Q: What does SevenNet-0 (machine-learned potential) give for orthorhombic MnFeIr<sub>4</sub>Co<sub>2</sub> (space group Pmmm, orthorhombic) (superlattice with 1/1 periodicity)?
A: The shear modulus (Hill average) is 74.31 GPa, the Young's modulus (Hill average) is 201.7 GPa, the Poisson's ratio (Hill average) is 0.357, the longitudinal speed of sound in a polycrystal is 4.533 km/s, the transverse speed of sound in a polycrystal is 2.139 km/s and the elastic Debye temperature is 306.8 K.

Q: What does GW (G₀W₀@PBE) give for tetragonal ZrSiS<sub>4</sub> (space group I4<sub>1</sub>/amd, tetragonal) (P = 2 GPa)?
A: The calculated smallest direct gap is 2.795 eV.

Task: estimate the PBEsol result for NaTbSe2 (space group R-3m) (+1.5% biaxial strain in the (11-20) plane).
Answer: largest spin moment on one atom 5.757 μB, energy relative to the unstrained cell 2.639 meV/atom and mean in-plane stress, positive in tension 1.159 GPa

Task: estimate the r2SCAN+rVV10 result for monoclinic K<sub>2</sub>GeTe<sub>4</sub> (space group P2<sub>1</sub>/c, monoclinic).
Answer: hole mass (at 7° from [10−1]) 1.4 m_e, hole mass (along b) 1.5 m_e and hole mass (at 8° from [101]) 4.2 m_e

Q: What does r2SCAN give for orthorhombic Ag<sub>5</sub>Al<sub>2</sub> (space group Immm, orthorhombic)?
A: The electrons per atom (filled shells, Ag 4d) is 9.8, the band centre from the Fermi level (filled shells, Ag 4d) is -5.32 eV, the electrons per atom (filled shells, Al 3p) is 2.5 and the band centre from the Fermi level (filled shells, Al 3p) is -3.87 eV.

Task: estimate the r2SCAN+rVV10 with HSE06 band edges result for a N atom occupying a Te lattice site in monoclinic Cu<sub>2</sub>ZrTe<sub>3</sub> (space group C2/m, monoclinic) (most favourable growth environment for this defect, position 4i, (x, y, z) = (0.08, 0, 0.82)).
Answer: formation energy with Fermi level in mid gap 1.41 eV

Q: What does PBEsol give for the neutral Ir vacancy (next to 12 Ir) in tetragonal RuIr<sub>3</sub> (space group P4/mmm, tetragonal) (32 atoms/cell)?
A: The density of states within about 0.4 eV of the Fermi level is 0.923 states/eV per atom.

Task: estimate the PBEsol+DMFT result for monoclinic Mn<sub>13</sub>Co<sub>2</sub> (space group C2/m, monoclinic) (P = 7.5 GPa).
Answer: largest lasting moment of a d shell in the paramagnet 0.695 μB, largest instantaneous moment of a d shell 2.125 μB and mass enhancement of the quasiparticles 1.703

Task: estimate the r2SCAN result for AgRuTaO5 (space group P21/c).
Answer: largest atomic moment 1.16 μB

Q: What does HSE06 give for rhombohedral KAcSeS (space group R3m, rhombohedral)?
A: The calculated band gap is 3.45 eV.

Task: estimate the r2SCAN result for orthorhombic BaGeOF<sub>4</sub> (space group Pbcm, orthorhombic).
Answer: highest polar longitudinal frequency 852 cm-1

Task: estimate the r2SCAN+rVV10 with HSE06 band edges result for Eu on Ca's site in CaAg2SiSe4 (space group I222) (in the growth that favours it most).
Answer: formation energy with Fermi level in mid gap 0.00 eV

Task: estimate the r2SCAN with HSE06 band edges result for the Mg vacancy in rock-salt magnesium sulfide (space group Fm-3m, cubic).
Answer: zero phonon line (electron capture at charge -1) 2.79 eV, relaxation energy (electron capture at charge -1) 0.59 eV, mean phonon energy (electron capture at charge -1) 39 meV, lower bound on the Huang Rhys factor (electron capture at charge -1) 15.3, classical barrier to nonradiative capture (electron capture at charge -1) 2.03 eV and emission peak if radiative (electron capture at charge -1) 2.20 eV

Task: estimate the r2SCAN result for orthorhombic CaAu<sub>4</sub>Al (space group Cmcm, orthorhombic).
Answer: volume 19.4 Å³/atom

Q: What does r2SCAN+SOC give for hexagonal Ba<sub>3</sub>Sr<sub>3</sub>Sb<sub>4</sub>As<sub>2</sub> (space group P-62m, hexagonal)?
A: The r2SCAN gap with the coupling is 0.11 eV.

Task: estimate the r2SCAN+rVV10 shifted to the HSE06 gap result for Sr2ScGaSe5 (space group Cmc21).
Answer: refractive index at 589 nm (along a) 2.80, refractive index at 589 nm (along b) 2.68 and refractive index at 589 nm (along c) 2.76

Task: estimate the r2SCAN+rVV10 result for orthorhombic La<sub>2</sub>GaBi (space group Cmcm, orthorhombic).
Answer: electrons per atom (filled shells, La 5d) 2.0, electrons per atom (filled shells, La 4f) 0.1, band centre from the Fermi level (filled shells, La 4f) -1.23 eV, electrons per atom (filled shells, Ga 4s) 1.2, band centre from the Fermi level (filled shells, Ga 4s) -5.61 eV and electrons per atom (filled shells, Ga 4p) 2.2

Q: What does HSE06 give for tetragonal GaOF (space group P4<sub>1</sub>2<sub>1</sub>2, tetragonal)?
A: The electronic permittivity is 2.80, the refractive index is 1.67, the birefringence is 0.066, the reflectance below the gap is 0.063 and the electronic polarisability is 2.99 Å³ per formula unit.

Task: estimate the r2SCAN result for WTeO6 (space group R-3).
Answer: electron Frohlich coupling 1.69, electron polaron binding 137 meV, electron polaron mass 0.86 m_e, hole Frohlich coupling 4.17, hole polaron binding 351 meV and hole polaron mass 11 m_e

In experiments on C4H10N4O2 (P-1), a = 5.112, b = 7.944, c = 9.247 Å (295 K, X-ray diffraction, on the paper's own axes).
Task: estimate the HSE06+D3 result for triclinic C<sub>4</sub>H<sub>10</sub>N<sub>4</sub>O<sub>2</sub> (space group P-1, triclinic) (P = 1 GPa).
Answer: lattice constant a 4.989 Å, density 1.558 g/cm³, mean distance to the nearest neighbour 1.086 Å, shortest distance from N to its first shell of neighbours 1.007 Å, longest distance from N to its first shell of neighbours 1.020 Å and change in volume -6.218 %

Q: What does r2SCAN give for orthorhombic Hf<sub>5</sub>Ti<sub>5</sub>Sn<sub>6</sub> (space group Amm2, orthorhombic)?
A: The energy of formation is -0.47 eV/atom.

Q: What does r2SCAN give for Y3GaS6 (space group Cmc21)?
A: The mean on site force constant (Y) is 129 N/m, the mean on site force constant (Ga) is 182 N/m and the mean on site force constant (S) is 121 N/m.

Task: estimate the r2SCAN result for the (100) surface plane of monoclinic CaGe<sub>4</sub>O<sub>9</sub> (space group C2, monoclinic).
Answer: surface ionization energy 7.42 eV

Task: estimate the HSE06 result for the complex formed by an interstitial H atom and the N vacancy in sinoite (disilicon dinitride oxide) (remark: v_N–H_i(+4) may not be converged; v_N–H_i can rearrange into a lower defect; at or just beyond a band edge in HSE06).
Answer: transition level above valence band (+4/+2) -0.36 eV and transition level below conduction band (+4/+2) 6.96 eV